Reported measurements

La2O3 (Ia-3, Z = 16, diffraction) | lab-measured | cell volume V 1490 Å³
ZnS (P63mc, 32 atoms per cell, diffraction) | lab-measured | cell volume V 633 Å³
Ti7Cl16 (Pnnm, Z = 2, diffraction) | lab-measured | cell volume V 992 Å³
Cs2AgBiBr6 (tetragonal double perovskite, I4/m, Z = 2, 30 K, neutron powder diffraction) | lab-measured | cell volume V 703 Å³
Sm3Ga5O12 (garnet, Ia-3d, 160 atoms per cell, 298 K) | lab-measured | cell volume V 1920 Å³
Zn4B6O13 (I-43m, 46 atoms per cell, diffraction) | lab-measured | cell volume V 418 Å³
Cd5Au3 (I4/mcm, 32 atoms per cell, diffraction) | lab-measured | cell volume V 616 Å³
TeO2 (P43212, 12 atoms per cell, powder X-ray diffraction) | lab-measured | cell volume V 176 Å³
BaBi2Ta2O9 (layered perovskite, I4/mmm, 28 atoms per cell, powder X-ray diffraction) | lab-measured | cell volume V 398 Å³
Li2S (Fm-3m, 12 atoms per cell, diffraction) | lab-measured | cell volume V 186 Å³
Co (hcp, P63/mmc, 2 atoms per cell, 298 K) | lab-measured | cell volume V 22 Å³
Mg3Sb2 (P-3m1, 5 atoms per cell) | lab-measured | cell volume V 131 Å³
CsI (β, rock-salt, Fm-3m, 8 atoms per cell) | lab-measured | cell volume V 450 Å³
Cs3AuO2 (P21/c, Z = 12, diffraction) | lab-measured | cell volume V 2080 Å³
H9C6SN3 (P-1, 76 atoms per cell, 140 K, diffraction) | lab-measured | cell volume V 752 Å³
TmRh2Ge2 (CeAl2Ga2 type, I4/mmm, 10 atoms per cell) | lab-measured | cell volume V 167 Å³